Simulation summary

optPBE-vdW gives monoclinic SiMnSe4 (C2/m, no. 12) a ΔH_f of -0.39 eV/atom. mBEEF gives CrCo2Ni2 (C2/m) (remark: doubtful: it includes the strain energy of another functional's geometry) a ΔH_f of 0.13 eV/atom. DFT-PBEsol predicts that hexagonal Li2Ba2PAs (P-6m2, no. 187) has a ΔH_f of -0.97 eV/atom. DFT-r2SCAN predicts that rhombohedral Sr3Y2Sb4 (R3c, no. 161) has a ΔH_f of -1.24 eV/atom. LAK predicts that trigonal MnI2 (P-3m1, no. 164) has a ΔH_f of -0.82 eV/atom. As measured, it has a formation enthalpy of -242.7 kJ/mol (298 K). DFT-r2SCAN gives La2Ni4SbAs3 (P-4m2) a ΔH_f of -0.84 eV/atom. r²SCAN+rVV10 predicts that orthorhombic BH3Se (Pmc2_1, no. 26) has a ΔH_f of -0.09 eV/atom. DFT (LDA) predicts that orthorhombic Rh3CuZn4 (Cmcm, no. 63) (remark: doubtful: it includes the strain energy of another functional's geometry) has a ΔH_f of -0.43 eV/atom. r²SCAN+rVV10 gives rhombohedral NaPuBr6 (R-3, no. 148) a ΔH_f of -1.37 eV/atom. DFT-r2SCAN predicts that trigonal CuMg31V15WO72 (P3, no. 143) has a ΔH_f of -2.75 eV/atom. DFT-PBE predicts that B2 RhAl has a ΔH_f of -1.08 eV/atom. Experiment gives it a formation enthalpy of -212.7 kJ/mol (powder, direct synthesis calorimetry). vdW-DF-cx predicts that tetragonal Nb5RuGe2 (P-4m2, no. 115) (remark: doubtful: it includes the strain energy of another functional's geometry) has a ΔH_f of -0.40 eV/atom.